DFT results

According to r²SCAN, Pt2HfIn in P63/mmc has a N_5d(E_F) of Pt in states/(eV·Pt atom) of 0.20, a N_5d(E_F) of Hf in states/(eV·Hf atom) of 0.69, a N_5s(E_F) of In in states/(eV·In atom) of 0.029 and a N_5p(E_F) of In in states/(eV·In atom) of 0.50.
At the r²SCAN level, RbBaHgAs in F-43m shows an electron effective mass m* of 0.20 mₑ.
At the DD-r2SCANH level, neutral antisite Ga on the Al sublattice (Ga_Al) (site 3 of 3) in In3Ga2Al3P8 in Pm (32-site supercell) shows a computed largest eigenvalue gap in the neighborhood of the Fermi level of 2.175 eV and a computed E_LUMO − E_HOMO of 2.175 eV.
At the r²SCAN level, SnMoO4 in I41md shows a volume of 11.8 Å³/atom.
At the r2SCAN+rVV10 level, Ba3Sc4O9 in R-3 shows a volume of 14.3 Å³/atom.
At the r²SCAN level, La14InSn in P4/mmm shows a nearest-neighbour La–La distance of 3.61 Å, a La–Sn nearest-neighbor distance of 3.61 Å and a La–In nearest-neighbor distance of 3.62 Å.
According to GGA-PBEsol, Fe7Ni in Cmmm (under biaxial strain of +3.6% in the (001) plane, other dimensions fixed) has a total magnetic moment per atom of 2.12 Bohr magnetons per atom.
In experiments on unstrained TaS2 (3-layer polytype, R3m), a = 3.32, c = 17.94 Å (powder X-ray diffraction). In experiments on unstrained TaS2 (hexagonal, P63/mmc), the density is 6.86 g/cm³. According to r2SCAN+D3(BJ), 3R-tantalum(IV) sulfide (-1% biaxial strain parallel to (0001)) has a lattice parameter along the a axis of 3.286 Å, a c-axis lattice parameter of 18.36 Å, a crystallographic density D_x of 7.112 g/cc, a mean distance to the closest neighbouring atom of 2.457 Å, a d_min(S–first shell) of 2.456 Å and a longest S bond length in the first coordination shell of 2.458 Å.
According to r2SCAN with HSE06 band edges, a vacancy on the S sublattice (V_S) in Cu2Al2TeS3 in C2 (4c position, (x, y, z) = (0.25, 0.28, 0.74)) (remark: further charges may be stable) has an unpaired-electron count n_unp at a net charge of +2 of 0.00, an unpaired-electron count n_unp at a net charge of 0 of 0.00 and an unpaired-electron count n_unp at a net charge of -1 of 1.
At the PET-OMAD-S (machine-learned potential) level, InAl5As3Sb3 in P3m1 (remark: without LO-TO splitting) shows an ω_max(Γ) of 353 cm-1.
At the r2SCAN+rVV10 level, AuSn3As in C2/m shows an intraband plasma frequency of 3.97 eV, an rms Fermi velocity ⟨v_F²⟩^(1/2) of 6.75 ×10⁵ m/s, a ρ_0 × λ of 22.9 ×10⁻¹⁶ Ω m², a smallest intraband plasma frequency of 2.69 eV, a largest principal value of ω_p of 4.77 eV and a ρλ product along the best axis of 17.7 ×10⁻¹⁶ Ω m².
According to HSE06 + spin-orbit coupling, positive charge carriers (holes) in BaInAsO in Pmc21 has a thermoelectric power at 900 K and a carrier density of 1e+18 cm⁻³ of 631 μV K⁻¹, a thermoelectric power at 900 K and a carrier density of 1e+19 cm⁻³ of 445 μV K⁻¹, a thermoelectric power at 900 K and a carrier density of 1e+20 cm⁻³ of 251 μV K⁻¹ and a thermoelectric power at 900 K and a carrier density of 1e+21 cm⁻³ of 84 μV K⁻¹.
At the r²SCAN level, MoCo10B3 in Fm-3m shows a N_4d(E_F) of Mo in states/(eV·Mo atom) of 0.31, a N_3d(E_F) of Co in states/(eV·Co atom) of 0.63 and a N_2p(E_F) of B in states/(eV·B atom) of 0.080.
At the r²SCAN level, Cu3TaSe3S in R3m shows a Ta–S nearest-neighbor distance of 2.31 Å, a Cu–S nearest-neighbor distance of 2.32 Å and a Ta–Se nearest-neighbor distance of 2.44 Å.
According to r2SCAN+rVV10, the HfH2(101)/AlGaAs2(100) [zincblende (110)] interface, coincidence cell 3 (remark: this method failed a lab check: work of separation) has a work of separation (WoS) of 1.26 J/m².
According to rev-vdW-DF2, Pb2ZnO2Cl2 in C2/m (-1.5% biaxial strain parallel to (001)) has a computed E_g of 2.56 eV.
At the r²SCAN level, PdPtGa2 in P21 shows an average Pd Bader charge of -0.47 e, an average Pt Bader charge of -0.91 e and an average Ga Bader charge of 0.69 e.
According to r2SCAN+rVV10, HgCdGeSe4 in I-4 has an energy separation ΔE to the next valence band of 0.00 eV.
According to r²SCAN, Ag3Au2Ge in Imma has a N_4d(E_F) of Ag in states/(eV·Ag atom) of 0.043, a N_5d(E_F) of Au in states/(eV·Au atom) of 0.10, a N_4s(E_F) of Ge in states/(eV·Ge atom) of 0.10 and a N_4p(E_F) of Ge in states/(eV·Ge atom) of 0.49.
According to r2SCANh, Hg3GeO4 in P1 has a clamped-ion dielectric permittivity ε(∞) of 4.32, a lowest zone-center optical phonon frequency of 27 cm-1 and a max. Gamma-point phonon frequency (incl. LO/TO splitting) of 824 cm-1.
At the r2SCAN+rVV10 level, the CuInTeS(010) surface in Cc (Cu-terminated, with S beneath, from the bulk band edges) shows a surface ionization potential (IP) of 5.12 eV.
According to r²SCAN, IrRu8 in I4/mmm has a D(E) averaged from about 0.2 eV below to about 0.2 eV above E_F of 1.020 states/eV per atom.
At the r²SCAN level, Sc2Pd2Al in Immm shows a formation energy per atom of -0.85 eV atom⁻¹.
According to optB88-vdW, Ti2Ga in P63/mmc has a spin contribution to the Ti magnetic moment of 0.00 μ_B.
At the r2SCAN+rVV10 level, the cubic ZrO2(111)/monolayer WS2 interface (remark: this method missed its lab check) shows an out-of-plane electronic dielectric constant of the film of 5.34.
According to r2SCAN+U, NiMnCr2O6 in R3 (T/K = 300) has a lattice thermal conductivity (k_L) of 29 W m-1 K-1, an isotope-pure lattice thermal conductivity (LTC) of 30 W m-1 K-1, a lattice thermal conductivity at a grain size of 100 nm of 13 W m-1 K-1, a thermal diffusivity α (lattice only) of 9.4 mm²/s, a C_V of 3.08 MJ/(m³ K) and a heat-capacity-weighted anharmonic phonon linewidth as a percentage of frequency of 0.61.
At the r2SCAN+rVV10 level, Tl3MnSb2Se6 in C2/m shows a ρλ figure of merit along the worst transport axis of 46.9 ×10⁻¹⁶ Ω m² and a spin polarization of the current of 88 %.
At the MACE-MPA-0 (machine-learned potential) level, Nb4Mo3Ru in Pmmm shows a lowest Γ-point phonon frequency excluding acoustic modes (imaginary reported as negative) of 100.6 cm-1.
At the HSE06 + spin-orbit coupling level, BaSbSe2F in P-1 shows an intrinsic conductivity normalised by the relaxation time τ at 900 K of 0.00025 ×10¹⁸ per Ω m s.
At the r²SCAN level, Ta4InC2As in P-6m2 shows an elastic tensor component C33 of 319.6 GPa, an elastic tensor component C44 of 144.0 GPa, a Poisson's ratio (Hill) of 0.265, a longitudinal acoustic velocity (polycrystalline average) of 5.134 km s⁻¹, a v_t (polycrystal) of 2.904 km s⁻¹ and a θ_D^el of 390.7 K.
At the r2SCAN+rVV10 level, YbTe2 in P4/nmm shows a crystallographic density D_x of 8.18 g/cc.
According to r²SCAN, strontium niobium oxynitride in Ima2 has an electron effective mass m* of 0.35 mₑ.